Calculations on C14H13BrClN3O3 (space group P-1, no. 2) with r²SCAN+rVV10 yield an energy above hull of 330 meV/atom, a cohesive energy of 4.86 eV/atom and a density of 1.80 g/cm³.
With HSE06+SOC, we obtain for Bi2Cu2O2SeS (space group P4mm) a undoped conductivity over relaxation time (a, 600 K) of 0.0034 ×10¹⁸ per Ω m s, a undoped conductivity over relaxation time (a, 900 K) of 0.098 ×10¹⁸ per Ω m s, a undoped conductivity over relaxation time (c, 600 K) of 0.0010 ×10¹⁸ per Ω m s and a undoped conductivity over relaxation time (c, 900 K) of 0.022 ×10¹⁸ per Ω m s.
Calculations on AgIr4S8 (space group C2/m, no. 12) with r2SCAN yield a resistivity times mean free path along worst axis of 122 ×10⁻¹⁶ Ω m².
With r²SCAN+rVV10 with HSE06 band edges, we obtain for the SrIn2P2(0001)/hexagonal MoS2(0001) heterojunction a valence offset (film less substrate) of 0.41 eV and a conduction offset (film less substrate) of -0.03 eV.
With r²SCAN+rVV10, we obtain for BaGe2As2 (space group P42mc) (at 600 K) a lattice thermal conductivity (a) of 0.90 W/(m K), a lattice thermal conductivity (b) of 0.90 W/(m K) and a lattice thermal conductivity (c) of 0.90 W/(m K).
With r²SCAN+rVV10, we obtain for Ba2ZrSe2S2 (space group I4/mmm, no. 139) a volume of 28.9 Å³/atom.
With r2SCAN, we obtain for La2RuPd3Ge4 (space group P-4m2, no. 115) an electrons per atom (filled shells, La 5d) of 2.1, a band centre from the Fermi level (filled shells, La 5d) of -2.66 eV, an electrons per atom (filled shells, La 4f) of 0.2, a band centre from the Fermi level (filled shells, La 4f) of -2.00 eV, an electrons per atom (filled shells, Ru 4d) of 7.4 and a band centre from the Fermi level (filled shells, Ru 4d) of -2.29 eV.
With MS2, we obtain for lead difluoride (space group Fm-3m, no. 225) an elastic constant C33 of 113 GPa, an elastic constant C44 of 21.9 GPa and an elastic constant C66 of 21.9 GPa. As measured, PbF2 (Fm-3m) has a C44 of 24.54 GPa (fluorite, single crystal).
Calculations on LaAg4Ga2 (space group Cmmm, no. 65) with r2SCAN yield a unscreened plasma energy of free electrons of 5.03 eV, a least unscreened plasma energy over polarisations of 4.90 eV, a lowest plasmon of 10.54 eV, a plasmonic quality −ε1/ε2 at 633 nm of 0.43, a sunlight absorbed by an opaque piece of 35 % and a daylight through a 10 nm film of 30 %.
With r²SCAN+rVV10, we obtain for ZnSe(110) covered by GdScO3(001) a work of separation of 1.31 J/m², a shortest distance across of 1.95 Å and an interface dipole of -0.778 eV.
With rMS-RPBEl, we obtain for ScInZr2C4 (space group Cmmm, no. 65) (in the ScInZr2N4 lattice) a computed band gap of 0.00 eV.
Calculations on CePd2Sn4 (space group Cmcm) with r2SCAN yield a field gradient Vzz (Pd) of -0.90 ×10²¹ V/m², a field gradient's asymmetry (Pd) of 0.90, a quadrupole coupling size (Pd) of 14.3 MHz and a highest NQR line (Pd) of 3.84 MHz.
Calculations on Ta2Sn2S7Se (space group P3m1, no. 156) (under uniaxial strain of +0.75% in the [11-20] direction) with rVV10 yield a volume of 22.2 Å³/atom.
With HSE06, we obtain for CsGdHgTe3 (space group Cmcm, no. 63) a computed band gap of 1.75 eV.
Calculations on Sr5PoSe4 (space group I4/m, no. 87) with r²SCAN shifted to the HSE06 gap+SOC yield a computed onset above band gap of 0.32 eV, an onset of direct absorption at 10 per μm of 3.55 eV, a direct absorption at 589 nm of 0.00 per μm and an efficiency of an ideal solar cell 0.5 μm thick by direct absorption of 7.6 %.
Calculations on P substituting for Si in CuSiO3 (space group Pmma) (25% P) with r²SCAN+D3(BJ) (remark: not the ground state) yield a computed widest gap near the Fermi level of 1.085 eV and a computed gap between filled and empty levels of 0.000 eV. Experiment gives undoped CuSiO3 (dehydrated dioptase, R-3) a band gap of 3.52 eV (powder, 300 K, UV-VIS reflectance).